crystal, symmetry, case, experiment, method, calculated Eg [eV]
BaBiO2I, Cmcm, start: r²SCAN, -, GW (G₀W₀@r²SCAN), 4.46
Hf(SeO3)2 (hafnium selenite), "P21/c, no. 14", -, -, DFT-HSE06, 5.85
CuAlSbCl, "Pmm2, no. 25", -, -, DFT-HSE06, 0.00
TlAgI2, "I4/mcm, no. 140", -, -, DFT-HSE06, 2.05
GeTe (germanium telluride), "F-43m, no. 216", -, "GeTe (distorted rock salt, R3m): band gap = 0.6 eV", WC, 0.00
Co2NiPdN, "P4/mmm, no. 123", -, -, DFT-PBE, 0.00
Cs6AuSbPo, "Imm2, no. 44", -, -, DFT-HSE06, 0.93
SrSiO3 (strontium metasilicate), "Cm, no. 8", -, -, DD-r²SCANH with spin-orbit coupling, 8.49
CsH (cesium hydride), "P63/mmc, no. 194", -, CsH (Fm-3m): band gap = 4.4 eV (at zero pressure), r²SCAN+rVV10, 3.01
BaCd(SO4)2, "P321, no. 150", -, -, DFT-HSE06, 6.25
Lu2TiAl3, R-3m, -, -, DFT-r2SCAN, 0.00
BeSO4 (beryllium sulfate), "I-4, no. 82", -, -, DFT (LDA), 7.04
B1 lead selenide, -, under 2 GPa, PbSe (Fm-3m) at ambient pressure: band gap = 0.28 eV (300 K), GW (G₀W₀@PBE), 0.47
BiTaO4 (bismuth tantalate), "Cmmm, no. 65", -, "BiTaO4 (P-1): band gap = 3.06 eV (powder, UV-vis diffuse reflectance)", DFT-PBE, 1.84
Cs2CrF5, "P4/mmm, no. 123", -, -, DFT-HSE06, 5.01
hcp silver, -, "under uniaxial strain of +3% in the [1-100] direction, other dimensions fixed", "unstrained Ag (Fm-3m): band gap = 0 eV (a metal, no gap)", PBE+rVV10L, 0.00
LuCu2ScS4, "Pm, no. 6", -, -, DFT-HSE06, 2.00
TlBeF3, Cm, no spin, -, r²SCAN+rVV10, 4.64
Ta2Nb4AsP5, Imm2, -, -, DFT (LDA), 0.00
SnI2Cl6, "I4/m, no. 87", -, -, DFT-HSE06, 1.66
LaCo, "R-3m, no. 166", -, -, DFT-r2SCAN, 0.00
LuNiSb, "F-43m, no. 216", keeping the ScNiSb lattice, -, DFT-HSE06, 0.40
Rb2ZnTiO4, "P21, no. 4", -, -, DFT-HSE06, 5.39
TiPdSn, "F-43m, no. 216", keeping the HfPdSn lattice, -, B3PW91, 1.24
TlAuS2, "Pmmm, no. 47", -, -, r²SCAN+rVV10, 0.00
Be3ZnSe4, P-43m, -, -, PBE0@PBE, 4.21
Li2LuCuCl6, "P-31c, no. 163", -, -, DFT-HSE06, 4.77
GeSb2Se4, -, "free-standing 2D crystal, in-plane strain: -0.75%, biaxial", -, HSE06@PBE, 0.51
cubic perovskite cesium lead fluoride, -, -, -, DFT-HSE06, 3.81
PbO, P21/c, -, PbO (phase not stated): band gap = 2.76 eV, DD-r²SCANH with spin-orbit coupling, 3.10
PbHgF4, "P4/mmm, no. 123", -, -, DFT-HSE06, 3.25
BGaP2, "P-4m2, no. 115", -, -, DFT-PBE, 0.33